Calculated properties

1. Ba3LaIrO6 in R-3c: r²SCAN S_vib at 50 K 30 J/(mol K), S_vib at 100 K 96 J/(mol K), S_vib at 200 K 212 J/(mol K), S_vib at 298 K 301 J/(mol K), S_vib at 600 K 478 J/(mol K), S_vib at 1000 K 615 J/(mol K)
2. BeAs2 in C2/c: r²SCAN S_vib at 50 K 5.7 J/(mol K), S_vib at 100 K 20.7 J/(mol K), S_vib at 200 K 49.8 J/(mol K), S_vib at 298 K 72.3 J/(mol K), S_vib at 600 K 119.4 J/(mol K), S_vib at 1000 K 156.3 J/(mol K)
3. FeAuO4 in I41md: r2SCAN+U S_vib at 50 K 4.8 J/(mol K), S_vib at 100 K 24.0 J/(mol K), S_vib at 200 K 69.0 J/(mol K), S_vib at 298 K 109.2 J/(mol K), S_vib at 600 K 197.4 J/(mol K), S_vib at 1000 K 270.0 J/(mol K)
4. MgInSb in Pnma: r2SCAN+rVV10 S_vib at 50 K 28.2 J/(mol K), S_vib at 100 K 61.2 J/(mol K), S_vib at 200 K 105.9 J/(mol K), S_vib at 298 K 134.1 J/(mol K), S_vib at 600 K 185.4 J/(mol K), S_vib at 1000 K 223.5 J/(mol K)
5. InSbO4 in Cmmm: r²SCAN S_vib at 50 K 6.0 J/(mol K), S_vib at 100 K 25.8 J/(mol K), S_vib at 200 K 71.4 J/(mol K), S_vib at 298 K 111.0 J/(mol K), S_vib at 600 K 199.2 J/(mol K), S_vib at 1000 K 271.8 J/(mol K)
6. Pd5B2 in C2/c, monoclinic: r²SCAN S_vib at 50 K 20.3 J/(mol K), S_vib at 100 K 68.6 J/(mol K), S_vib at 200 K 151.2 J/(mol K), S_vib at 298 K 210.7 J/(mol K), S_vib at 600 K 324.8 J/(mol K), S_vib at 1000 K 412.3 J/(mol K)
7. CdBeSi2P4 in I-4, tetragonal: r²SCAN S_vib at 50 K 12.0 J/(mol K), S_vib at 100 K 43.2 J/(mol K), S_vib at 200 K 111.2 J/(mol K), S_vib at 298 K 169.6 J/(mol K), S_vib at 600 K 293.6 J/(mol K), S_vib at 1000 K 392.0 J/(mol K)
8. BaCu(SeO3)2 in C2/c: r²SCAN S_vib at 50 K 34 J/(mol K), S_vib at 100 K 90 J/(mol K), S_vib at 200 K 182 J/(mol K), S_vib at 298 K 254 J/(mol K), S_vib at 600 K 404 J/(mol K), S_vib at 1000 K 525 J/(mol K)
9. Zr2La2O5Se2 in I4/mmm, tetragonal: r²SCAN S_vib at 50 K 22 J/(mol K), S_vib at 100 K 84 J/(mol K), S_vib at 200 K 199 J/(mol K), S_vib at 298 K 286 J/(mol K), S_vib at 600 K 462 J/(mol K), S_vib at 1000 K 597 J/(mol K)
10. pyrochlore praseodymium zirconate (Pr2Zr2O7): r²SCAN S_vib at 50 K 21 J/(mol K), S_vib at 100 K 67 J/(mol K), S_vib at 200 K 164 J/(mol K), S_vib at 298 K 244 J/(mol K), S_vib at 600 K 414 J/(mol K), S_vib at 1000 K 549 J/(mol K)
11. K2H7P3O9 in P-1, triclinic: r²SCAN S_vib at 50 K 46 J/(mol K), S_vib at 100 K 130 J/(mol K), S_vib at 200 K 260 J/(mol K), S_vib at 298 K 359 J/(mol K), S_vib at 600 K 588 J/(mol K), S_vib at 1000 K 802 J/(mol K)
12. Ti2Cs3Br9 in Cmc21, orthorhombic: r2SCAN+U+rVV10 S_vib at 50 K 153 J/(mol K), S_vib at 100 K 322 J/(mol K), S_vib at 200 K 535 J/(mol K), S_vib at 298 K 669 J/(mol K), S_vib at 600 K 909 J/(mol K), S_vib at 1000 K 1086 J/(mol K)
13. BeLiSb in P63mc, hexagonal: r²SCAN S_vib at 50 K 5.7 J/(mol K), S_vib at 100 K 20.4 J/(mol K), S_vib at 200 K 50.4 J/(mol K), S_vib at 298 K 74.1 J/(mol K), S_vib at 600 K 122.1 J/(mol K), S_vib at 1000 K 159.3 J/(mol K)
14. TiBaF5 in C2/c, monoclinic: r2SCAN+U S_vib at 50 K 28.7 J/(mol K), S_vib at 100 K 74.2 J/(mol K), S_vib at 200 K 151.9 J/(mol K), S_vib at 298 K 209.3 J/(mol K), S_vib at 600 K 322.0 J/(mol K), S_vib at 1000 K 409.5 J/(mol K)
15. CrAsSe in P213, cubic: r²SCAN S_vib at 50 K 6.0 J/(mol K), S_vib at 100 K 25.8 J/(mol K), S_vib at 200 K 63.3 J/(mol K), S_vib at 298 K 90.0 J/(mol K), S_vib at 600 K 140.1 J/(mol K), S_vib at 1000 K 177.9 J/(mol K)
16. CrIn2ZnO6 in P1, triclinic: r2SCAN+U S_vib at 50 K 12 J/(mol K), S_vib at 100 K 47 J/(mol K), S_vib at 200 K 127 J/(mol K), S_vib at 298 K 196 J/(mol K), S_vib at 600 K 348 J/(mol K), S_vib at 1000 K 469 J/(mol K)
17. RhCoNiO4 in P4122, tetragonal: r2SCAN+U S_vib at 50 K 4.9 J/(mol K), S_vib at 100 K 24.5 J/(mol K), S_vib at 200 K 77.0 J/(mol K), S_vib at 298 K 125.3 J/(mol K), S_vib at 600 K 231.0 J/(mol K), S_vib at 1000 K 316.4 J/(mol K)
18. La2ScAlS6 in P21/c: r²SCAN S_vib at 50 K 27 J/(mol K), S_vib at 100 K 89 J/(mol K), S_vib at 200 K 208 J/(mol K), S_vib at 298 K 295 J/(mol K), S_vib at 600 K 461 J/(mol K), S_vib at 1000 K 586 J/(mol K)
19. WSrF5 in C2/c, monoclinic: r2SCAN+U S_vib at 50 K 27.3 J/(mol K), S_vib at 100 K 74.9 J/(mol K), S_vib at 200 K 154.0 J/(mol K), S_vib at 298 K 211.4 J/(mol K), S_vib at 600 K 324.8 J/(mol K), S_vib at 1000 K 411.6 J/(mol K)
20. monoclinic yttrium oxide hydroxide (YO(OH)): r²SCAN S_vib at 50 K 2.8 J/(mol K), S_vib at 100 K 13.6 J/(mol K), S_vib at 200 K 42.0 J/(mol K), S_vib at 298 K 67.6 J/(mol K), S_vib at 600 K 122.4 J/(mol K), S_vib at 1000 K 167.2 J/(mol K)
21. calcium difluoride (CaF2) in Fm-3m, cubic: r²SCAN S_vib at 50 K 2.4 J/(mol K), S_vib at 100 K 13.8 J/(mol K), S_vib at 200 K 43.5 J/(mol K), S_vib at 298 K 67.8 J/(mol K), S_vib at 600 K 116.4 J/(mol K), S_vib at 1000 K 153.9 J/(mol K); vs experiment: standard entropy 68.83 J/(mol K) (298 K)
22. lanthanum pyrosilicate (La2Si2O7) in P21/c, monoclinic: r²SCAN S_vib at 50 K 22 J/(mol K), S_vib at 100 K 66 J/(mol K), S_vib at 200 K 150 J/(mol K), S_vib at 298 K 220 J/(mol K), S_vib at 600 K 375 J/(mol K), S_vib at 1000 K 506 J/(mol K)
23. Bi4CaSi3O13 in P63, hexagonal: r²SCAN S_vib at 50 K 55 J/(mol K), S_vib at 100 K 153 J/(mol K), S_vib at 200 K 330 J/(mol K), S_vib at 298 K 470 J/(mol K), S_vib at 600 K 775 J/(mol K), S_vib at 1000 K 1027 J/(mol K)
24. InNdBaO4 in P21/c, monoclinic: r²SCAN S_vib at 50 K 18.9 J/(mol K), S_vib at 100 K 58.8 J/(mol K), S_vib at 200 K 131.6 J/(mol K), S_vib at 298 K 186.9 J/(mol K), S_vib at 600 K 298.9 J/(mol K), S_vib at 1000 K 385.7 J/(mol K)
25. ordered FrBr0.75Cl0.25 in Pm-3m, cubic: r2SCAN+rVV10 S_vib at 50 K 38.0 J/(mol K), S_vib at 100 K 68.0 J/(mol K), S_vib at 200 K 101.4 J/(mol K), S_vib at 298 K 121.0 J/(mol K), S_vib at 600 K 155.8 J/(mol K), S_vib at 1000 K 181.2 J/(mol K)
26. TaSnScO6 in P42nm, tetragonal: r²SCAN S_vib at 50 K 8.1 J/(mol K), S_vib at 100 K 35.1 J/(mol K), S_vib at 200 K 101.7 J/(mol K), S_vib at 298 K 161.1 J/(mol K), S_vib at 600 K 294.3 J/(mol K), S_vib at 1000 K 403.2 J/(mol K)
27. M-yttrium orthotantalate (YTaO4): r²SCAN S_vib at 50 K 6.6 J/(mol K), S_vib at 100 K 27.6 J/(mol K), S_vib at 200 K 75.0 J/(mol K), S_vib at 298 K 115.2 J/(mol K), S_vib at 600 K 204.6 J/(mol K), S_vib at 1000 K 277.2 J/(mol K); vs experiment: YTaO4 (M' monoclinic, P2/c): standard entropy 115.6 J/(mol K) (powder, 298 K, cryogenic heat capacity measurements)
28. Ge3O4 in Pbam, orthorhombic: r²SCAN S_vib at 50 K 9.1 J/(mol K), S_vib at 100 K 35.0 J/(mol K), S_vib at 200 K 91.0 J/(mol K), S_vib at 298 K 139.3 J/(mol K), S_vib at 600 K 245.7 J/(mol K), S_vib at 1000 K 331.1 J/(mol K)
29. Ti3NbN4 in Pm-3m: r²SCAN S_vib at 50 K 4.0 J/(mol K), S_vib at 100 K 28.8 J/(mol K), S_vib at 200 K 88.8 J/(mol K), S_vib at 298 K 143.2 J/(mol K), S_vib at 600 K 262.4 J/(mol K), S_vib at 1000 K 360.0 J/(mol K)
30. Mn3MgSe4 in Pmn21, orthorhombic: r2SCAN+rVV10 S_vib at 50 K 44.8 J/(mol K), S_vib at 100 K 112.0 J/(mol K), S_vib at 200 K 219.2 J/(mol K), S_vib at 298 K 291.2 J/(mol K), S_vib at 600 K 426.4 J/(mol K), S_vib at 1000 K 527.2 J/(mol K)
31. Al2BaSe2S2 in Cccm, orthorhombic: r2SCAN+rVV10 S_vib at 50 K 29.4 J/(mol K), S_vib at 100 K 79.1 J/(mol K), S_vib at 200 K 161.0 J/(mol K), S_vib at 298 K 220.5 J/(mol K), S_vib at 600 K 334.6 J/(mol K), S_vib at 1000 K 422.1 J/(mol K)
32. MnCuAsS4 in Imma, orthorhombic: r²SCAN S_vib at 50 K 17.5 J/(mol K), S_vib at 100 K 63.0 J/(mol K), S_vib at 200 K 147.7 J/(mol K), S_vib at 298 K 209.3 J/(mol K), S_vib at 600 K 325.5 J/(mol K), S_vib at 1000 K 413.7 J/(mol K)